First-principles data

r2SCANh gives CuGe2N3 (space group Cmc21) a calculated least direct gap of 1.35 eV and a density of 6.22 g/cm³.
GW (G₀W₀@r2SCAN) predicts that Cd2Ge2As3P (space group C2) has a calculated least direct gap of 0.77 eV, a quasiparticle weight at valence top of 0.74, a quasiparticle weight at conduction bottom of 0.76, a calculated band gap with spin-orbit coupling of 0.74 eV and a calculated least direct gap with spin-orbit coupling of 0.74 eV.
r2SCAN+U predicts that CeMn2SnO6 (space group R3) has a calculated least direct gap of 1.22 eV.
PBE0 gives lutetium lithium fluoride (space group I41/a) a calculated least direct gap of 10.79 eV. When it is measured, the band gap is 11.0 eV (scheelite).
HSE06 gives K2(SH)(SeH) (space group Pm) a calculated least direct gap of 4.05 eV and a calculated band gap with spin-orbit coupling of 3.97 eV.
r²SCAN gives Sc2TiS4 (space group Fd-3m) a calculated least direct gap of 0.55 eV.
vdW-DF3-opt2 predicts that monoclinic hafnium(IV) oxide (space group P21/c) has a calculated least direct gap of 4.05 eV. As measured, HfO2 (P21/c) has a smallest direct gap of 5.61 eV (monoclinic, powder, 300 K, diffuse reflectance).
HSE06 predicts that BaAg2SiSeS3 (space group P1) has a calculated least direct gap of 2.07 eV and a calculated band gap with spin-orbit coupling of 1.79 eV.
r2SCAN+U gives Mn7(HPO4)4(PO4)2 (space group P-1) a calculated least direct gap of 3.93 eV.
HSE06 gives palladium difluoride (space group Pbca) a calculated least direct gap of 2.74 eV and a calculated band gap with spin-orbit coupling of 2.65 eV.
r²SCAN gives Th(TeO3)2 (space group P21/c) a calculated least direct gap of 4.22 eV and a calculated band gap with spin-orbit coupling of 4.11 eV.
HSE06 gives Ca4CdSe5 (space group R-3m) a calculated least direct gap of 3.27 eV, a calculated band gap with spin-orbit coupling of 2.91 eV and a calculated least direct gap with spin-orbit coupling of 3.15 eV.
HSE06 gives Sr2Ag2USe5 (space group C2/m) a calculated least direct gap of 2.01 eV.
HSE06 predicts that Zr2At3Br3 (space group P-62m) has a calculated least direct gap of 1.08 eV, a calculated band gap with spin-orbit coupling of 0.75 eV and a calculated least direct gap with spin-orbit coupling of 1.03 eV.
HSE06 gives magnesium dodecahydrododecaborate (space group R3) a calculated least direct gap of 6.24 eV.
r2SCAN+rVV10 predicts that La2AtBr5 (space group Pm) has a calculated least direct gap of 3.04 eV, a calculated band gap with spin-orbit coupling of 2.52 eV and a calculated least direct gap with spin-orbit coupling of 2.52 eV.
HSE06 gives tetragonal rubidium hexabromotellurate(IV) a calculated least direct gap of 2.86 eV, a calculated band gap with spin-orbit coupling of 2.44 eV and a calculated least direct gap with spin-orbit coupling of 2.74 eV. In experiments on Rb2TeBr6 (Fm-3m), the optical gap is 2.19 eV (optical).
HSE06 predicts that InGa4S7 (space group Pmn21) has a calculated least direct gap of 1.33 eV.
HSE06 predicts that CrSnO4 (space group P21/c) has a calculated least direct gap of 1.71 eV and a calculated band gap with spin-orbit coupling of 1.71 eV.
HSE06 predicts that NiF3 (space group C2) has a calculated least direct gap of 2.11 eV.
r2SCAN+U gives CaVP4O12 (space group C2/c) a calculated least direct gap of 2.99 eV.
HSE06 gives AcBeBrF4 (space group C2/m) a calculated least direct gap of 5.31 eV, a calculated band gap with spin-orbit coupling of 5.26 eV and a calculated least direct gap with spin-orbit coupling of 5.28 eV.
HSE06 predicts that Ca2Ti2O5Se2 (space group C2/m) has a calculated least direct gap of 1.52 eV and a calculated band gap with spin-orbit coupling of 0.91 eV.
HSE06 gives RuBrCl5 (space group C2/c) a calculated least direct gap of 1.93 eV.